DFT-LDA gives MoCoRh5Ga (No. 47) an energy of formation of -0.29 eV/atom.
r2SCAN+U+rVV10 predicts that Ni14O13F2 (R-3m) has an energy of formation of -1.33 eV/atom.
r2SCAN+U gives kieserite-type FeSO4·H2O an energy of formation of -1.48 eV/atom. As measured, it has a formation enthalpy of -1243 kJ/mol for FeH2SO5, or -1.432 eV/atom (298.15 K, compiled experimental value).
r²SCAN predicts that MnCo3Ga2 (P-3m1) has an energy of formation of -0.22 eV/atom.
vdW-DF-cx gives Sc3AuGa3Ge2 (No. 189) an energy of formation of -0.65 eV/atom.
r²SCAN gives ordered Hf0.25Zr0.75N (No. 166) an energy of formation of -1.93 eV/atom.
optB88-vdW gives senarmontite (diantimony trioxide) an energy of formation of -1.44 eV/atom. In experiments on it, the formation enthalpy is -1440.6 kJ/mol for Sb4O6 (cubic, 298 K).
mBEEF predicts that Cr2Al3 (No. 213) (remark: doubtful: it includes the strain energy of another functional's geometry) has an energy of formation of -0.02 eV/atom. Experimentally, Cr0.4Al0.6 (alloy) has a formation enthalpy of -3.6 kcal/mol.
r²SCAN gives CrPdAl2 (No. 123) an energy of formation of -0.50 eV/atom.
r2SCAN+U predicts that LiNiPdF6 (No. 102) has an energy of formation of -2.14 eV/atom.
r²SCAN predicts that W3In (No. 225) has an energy of formation of 0.57 eV/atom.
MACE-MPA-0 (machine-learned potential) predicts that TiRh4 (I4/mmm) has an energy of formation of -0.28 eV/atom.
r2SCAN+rVV10 gives ottemannite tin sesquisulfide an energy of formation of -0.52 eV/atom. In the lab, Sn2S3 (Pnma) shows a formation enthalpy of -63 kcal/mol (298 K).
r²SCAN predicts that Ba24RhMo7O48 (No. 2) has an energy of formation of -2.73 eV/atom.
r2SCAN+rVV10 gives zinc tin arsenide (No. 115) an energy of formation of -0.25 eV/atom. When ZnSnAs2 (I-42d) is measured, the formation enthalpy is -58.6 kJ/mol.
GGA-PBEsol gives Ba2CPNIBr (Cm) (1 + 1 superlattice) an energy of formation of -1.23 eV/atom.
r2SCAN+rVV10 predicts that TlCu2ZrCl8 (No. 2) has an energy of formation of -1.41 eV/atom.
HSE gives MgLaZn2Cd (No. 119) (remark: doubtful: it includes the strain energy of another functional's geometry) an energy of formation of -0.31 eV/atom.
r²SCAN predicts that KP4N7 (Pmn21) has an energy of formation of -0.64 eV/atom.
optB88-vdW predicts that Sc3Pd2Zn (No. 123) has an energy of formation of -0.77 eV/atom.
r²SCAN predicts that KNa2VO8 (No. 121) has an energy of formation of -1.37 eV/atom.
r²SCAN gives SrCuAs2 (No. 63) an energy of formation of -0.71 eV/atom.
GGA-PBEsol predicts that Li2MoOF5 (No. 8) has an energy of formation of -2.66 eV/atom.
HSE predicts that PtCuAl2 (No. 67) (remark: doubtful: it includes the strain energy of another functional's geometry) has an energy of formation of -0.72 eV/atom.
DFT-LDA predicts that ordered PbCd0.5Hg0.5Se2 (No. 121) has an energy of formation of -0.28 eV/atom.
r²SCAN predicts that MnRhPd6 (C2/m) has an energy of formation of -0.14 eV/atom.
r2SCAN+rVV10 predicts that C9H9N3O6 (No. 2) has an energy of formation of -0.30 eV/atom.
r²SCAN predicts that Ce2ThO6 (Immm) has an energy of formation of -3.87 eV/atom.
r²SCAN predicts that CsCrN2 (No. 227) has an energy of formation of -0.57 eV/atom.
r2SCAN+rVV10 gives AgInGeS4 (No. 82) an energy of formation of -0.48 eV/atom.
GGA-PBEsol predicts that SrCaAgMg (No. 6) (superlattice with 1/1 periodicity) has an energy of formation of -0.14 eV/atom.
rSCAN predicts that LiBiO2 (No. 194) (remark: doubtful: it includes the strain energy of another functional's geometry) has an energy of formation of -1.34 eV/atom.